| compound | space group | case | theory | remark | result | lab value |
|---|---|---|---|---|---|---|
| tetragonal ZnGeAs2 (100) with a monoclinic InGa3N4 (010) [wurtzite (11-20)] overlayer | - | - | r²SCAN+rVV10 with HSE06 band edges | - | valence offset (film less substrate) -1.18 eV; conduction offset (film less substrate) -0.0141 eV | - |
| molybdenum trioxide (MoO3) | Ama2 | - | hybrid DFT (HSE06) | - | calculated least direct gap 3.82 eV | MoO3 (orthorhombic alpha-MoO3, Pnma): smallest direct gap 3.2 eV (nanostructure, diffuse reflectance spectroscopy) |
| InPt5Sb | P4/mmm | - | DFT (r2SCAN) | - | permittivity at 633 nm (ε1) -7.8; permittivity at 633 nm (ε2) 35 | - |
| C6H10Cl2N2O | P-1 | - | r²SCAN+rVV10 | - | shear modulus 7.2 GPa; Young's modulus 19.1 GPa; Poisson ratio 0.33; density 1.61 g/cm³; hydrostatic bulk modulus 16.5 GPa; universal anisotropy index 3.0 | - |
| rhombohedral LaFeO3 | R-3c | - | DFT (LDA) | doubtful | formation energy -2.81 eV/atom | LaFeO3 (Pnma): formation enthalpy -1374 kJ/mol (298 K) |
| MgBiSrBaO6 | F-43m | - | DFT (r2SCAN) | - | colour CIELAB (L*) 32; colour CIELAB (a*) -4; colour CIELAB (b*) -12; colour CIELAB (C*) 13 | - |
| C4H14N3O12S2Tb | P-1 | - | r²SCAN+rVV10 | 4f levels left out | energy above hull 503 meV/atom; density 2.31 g/cm³ | - |
| PbTlO2Br | P21/m | - | hybrid DFT (HSE06) | - | calculated band gap 2.00 eV | - |
| Na2Co2TeO6 | C2/m | - | r²SCAN+U | - | sizes of spin moments (with spin-orbit coupling, Co) 2.61 μB | - |
| inverse spinel nickel manganite | Imma | - | r²SCAN+U shifted to the HSE06 gap | - | calculated onset above band gap 0.41 eV; onset of direct absorption at 10 per μm 1.95 eV; direct absorption at 589 nm 15 per μm; efficiency of an ideal solar cell 0.5 μm thick by direct absorption 19.8 % | - |
| lithium thioindate (LiInS2) | Pmn21 | - | DFT-PBEsol | - | volume 22.5 Å³/atom | LiInS2 (Pna21): volume 22.43 Å³/atom (diffraction) |
| ZnSr2SbP | P21/m | - | r²SCAN+SOC | The undoped crystal's own electrons and holes change the coefficient by 10 μV/K or more up to 10¹⁸ per cm³ at 900 K, and the second set's often at heavier doping and lower temperature too. Those values hang on the gap, and on giving electrons and holes the same relaxation time. r2SCAN usually makes a gap too narrow. HSE06 gives these bands a gap of 0.97 eV | undoped Seebeck coefficient (600 K) 279 μV/K; undoped Seebeck coefficient (900 K) 195 μV/K | - |
| juangodoyite Na2CuC2O6 | P21/c | (100) facet, outermost layer NaO, subsurface O | DFT (r2SCAN) | - | surface energy 0.52 J/m2 | - |
| rhombohedral Fe2O3 (01-12) on a hexagonal MoS2 (0001) substrate | - | - | r²SCAN+rVV10 | - | work of separation 0.46 J/m²; shortest distance across 2.89 Å; interface dipole 0.28 eV | - |
| CuPt2Ti2 | P4/mbm | - | DFT (r2SCAN) | - | electrons per atom (filled shells, Ti 3d) 2.9; band centre from the Fermi level (filled shells, Ti 3d) -2.51 eV; electrons per atom (filled shells, Pt 5d) 8.9; band centre from the Fermi level (filled shells, Pt 5d) -4.40 eV; electrons per atom (filled shells, Cu 3d) 9.8; band centre from the Fermi level (filled shells, Cu 3d) -2.49 eV | - |
| Nb21S8 | I4/m | T = 300 K | DFT (r2SCAN) | - | frequency below which heat is carried (50%) 78 cm-1; frequency below which heat is carried (90%) 143 cm-1 | - |
| crystalline Al3Mo/HfO2, interfacial oxygen 4.5 nm⁻² | - | - | r²SCAN with HSE06 band edges | a learned potential made the glass; doubtful | hole barrier 4.193 eV | - |
| AgAlSnSe4 | I-4 | at 600 K | r²SCAN+rVV10 | - | frequency below which heat is carried in 100 nm grains (50%) 29 cm-1; frequency below which heat is carried in 100 nm grains (90%) 68 cm-1 | - |
| barium antimonate (BaSb2O6) | Fddd | - | r²SCAN shifted to the HSE06 gap | - | refractive index at 589 nm (along a) 1.86; refractive index at 589 nm (along b) 1.84; refractive index at 589 nm (along c) 1.84 | - |
| Mg2Au–ZnO (10-10) interface | - | - | r²SCAN with HSE06 band edges | this method failed its lab check | electron barrier -0.11 eV; hole barrier 2.61 eV | - |
| NiCu2Sn | Amm2 | - | hybrid DFT (HSE06) | - | formation energy -0.09 eV/atom | NiCu2Sn (alloy, Fm-3m): formation enthalpy -56.39 kJ/mol (298 K, tin solution drop calorimetry) |
| SnCaGeO5 | C2/c | - | hybrid DFT (HSE06) | - | formation energy -2.15 eV/atom | - |
| Im-3m V(110) on Cm AlGa3N4(010) [wurtzite (11-20)], fit 2 | - | - | r²SCAN+rVV10 | this method failed a lab check: work of separation | work of separation 3.36 J/m² | - |
| BaSi7N10 | Pc | C_N, at (0.46, 0.46, 0.15), Wyckoff 2a | hybrid DFT (HSE06) | - | transition level above valence band (0/-1) 1.94 eV; transition level below conduction band (0/-1) 3.34 eV | - |